| Compound | Symmetry | System | Functional | Remark | Result | measured |
|---|---|---|---|---|---|---|
| fluorite-type cobalt disilicide | - | - | GFN1-xTB (tight binding) | - | atomic volume 13.7 A^3/atom | volume = 12.87 Å³/atom (diffraction) |
| tetragonal Cs2K2OBr2 | #139 | - | SevenNet-l3i5 (machine-learned potential) | - | softest optical mode frequency at q = 0 (negative if unstable) 28.97 1/cm | - |
| Ni2In-type MnCoGe | - | - | PET-OMat-S (machine-learned potential) | - | softest optical mode frequency at q = 0 (negative if unstable) 109.0 1/cm | - |
| trigonal Er2CF2 | #164 | - | PBEsol+SOC | - | computed band-gap energy 0.00 eV | - |
| trigonal Ge2PtS2Te | #156 | - | PBEsol | - | softest optical mode frequency at q = 0 (negative if unstable) 53.50 1/cm | - |
| rucklidgeite (PbBi2Te4) | R-3m | - | r2SCAN+rVV10 | - | formation energy -0.33 eV atom⁻¹ | formation enthalpy = -150 kJ/mol |
| TiN(001)/NbC(001) (rock salt type) interface | - | - | r2SCAN+rVV10 | - | interfacial work of separation 1.29 J/m^2; work of adhesion (capped at twice the metal surface energy) 1.29 J/m^2; contact angle (CA) 106 degrees; interface distance d_int 2.48 Å | - |
| Pt10PbGe | Pmmm | - | HISS | - | atomic volume 15.6 A^3/atom | - |
| amorphous Zn69Ga22In9 oxide | - | - | r2SCAN with HSE06's shift | a learned potential made the glass | refractive index at 633 nm 2.019 | - |
| tetragonal ZrO2(001)/perovskite CaSnO3(010) | - | - | r2SCAN+rVV10 | - | interfacial work of separation 1.80 J/m^2; smallest cross-interface atomic separation 2.01 Å; interface dipole Δ 1.01 eV | - |
| Tb4GaSbS9 | Aea2 | - | r2SCAN | 4f levels left out | E_hull 0.0 meV per atom; calculated density 5.57 g/cm^3; formation energy with SOC -1.806 eV atom⁻¹ | density = 5.629 g/cm³ (orthorhombic, calculated from X-ray cell) |
| tetragonal AgCa2GaSe4 | #121 | - | PBE0 | - | atomic volume 30.2 A^3/atom | - |
| orthorhombic lanthanum aluminate (LaAlO3) | #74 | - | r2SCAN | - | centroid of the La-projected phonon DOS 137 1/cm; centroid of the Al-projected phonon DOS 430 1/cm; centroid of the O-projected phonon DOS 434 1/cm | - |
| MgZnGa14 | Cmmm | - | r2SCAN | - | DOS at the Fermi level 0.36 per eV per atom | - |
| tetragonal Sc5GaAl2 | #140 | - | r2SCAN | - | abs. cross section per particle volume (small sphere in water, 400–700 nm) 22 μm²/μm³; abs. cross section per particle volume (small sphere in water, 700–1350 nm) 6.1 μm²/μm³ | - |
| monoclinic K6Si2O7 | #14 | F(O) center, Wyck. 4e, frac. coords 0.01 0.21 0.43, defect's lowest-energy growth limit | r2SCAN with HSE06 band edges | - | ΔHf (EF = E_VBM + Eg/2) 0.29 eV | - |
| Sr4Rh2Zn3 | C2/m | - | r2SCAN | - | second-order elastic constant C46 -6.5 GPa | - |
| MgZn | Cmcm | - | r2SCAN | - | average volume of magnesium atoms by Bader partitioning 7.1 Å3; average volume of zinc atoms by Bader partitioning 28.4 Å3 | - |
| tetragonal YSi2(103)/BiGaO3(001) | - | - | r2SCAN+rVV10 | - | smallest cross-interface atomic separation 1.65 Å; interface dipole Δ -0.63 eV | - |
| Fe2Co | Cmmm | - | r2SCAN | - | ωp 5.99 eV; rms electron group velocity at EF 6.21 ×10⁵ m/s; ρ0λ product 11.5 ×10⁻¹⁶ Ω m²; ħω_p,min 5.84 eV; maximum plasma energy ħω_p 6.17 eV; resistivity × MFP along the best axis 11.3 ×10⁻¹⁶ Ω m² | - |
| Mn2CrAl | P4/mmm | - | r2SCAN | - | imaginary dielectric function ε2 (interband only) at 0.5 eV 17; imaginary dielectric function ε2 (interband only) at 0.75 eV 16; imaginary dielectric function ε2 (interband only) at 1 eV 28; imaginary dielectric function ε2 (interband only) at 1.25 eV 25; imaginary dielectric function ε2 (interband only) at 1.5 eV 22; imaginary dielectric function ε2 (interband only) at 2 eV 16 | - |
| CaSe(100)/ZnAl2O4(100) | - | - | r2SCAN+rVV10 | - | smallest cross-interface atomic separation 2.16 Å; interface dipole Δ -1.68 eV | - |
| monoclinic Na2VS2F | #12 | 8 GPa | HSE06 | doubtful: it relaxed to a cell whose proportions differ from the given one's by over 8% | maximum site-projected spin moment 1.755 Bohr magnetons | - |
| rhombohedral CrSi15N32 | #148 | - | r2SCAN | - | formation energy -0.57 eV atom⁻¹ | - |
| rhombohedral Cu2ZrCl6 | #148 | - | r2SCAN+D3(BJ) | - | atomic volume 22.7 A^3/atom | - |
| tetragonal SrCaIr2N2 | #115 | 193Ir Mössbauer spectroscopy | r2SCAN | - | isomer shift (IS) at the Ir site relative to Ir metal 1.78 mm/s | - |
| hexagonal ScRu6P4 | #187 | - | r2SCAN | - | optical reflectivity R at 450 nm 54 %; optical reflectivity R at 550 nm 53 %; optical reflectivity R at 633 nm 52 %; optical reflectivity R at 650 nm 53 % | - |
| orthorhombic Ca2In2O5 | #62 | - | r2SCAN | - | bulk elastic modulus 109 GPa | - |
| monoclinic Ca2V(PO4)(P2O7) | #14 | - | r2SCAN+U and HSE06 | - | electronic dielectric constant 2.91; ionic contribution to the dielectric constant 8.10; refractive index (RI) 1.70; optical anisotropy Δn 0.037; optical reflectivity at photon energies below Eg 0.068; electronic polarizability 18.6 Å³ per formula unit | - |
| monoclinic FrRb4F5 | #12 | - | r2SCAN | - | E_hull 10 meV per atom; calculated density 4.62 g/cm^3; formation energy with SOC -2.840 eV atom⁻¹ | - |
| Li5In4 | P-3m1 | - | r2SCAN | - | real dielectric function ε1(633 nm) 12; ε2 at 633 nm 26 | - |
| Rb2ZnNp3O12 | C2/m | 237Np Mössbauer spectrum | r2SCAN | - | average Mössbauer isomer shift (IS) referenced to NpAl2 -74 mm/s | - |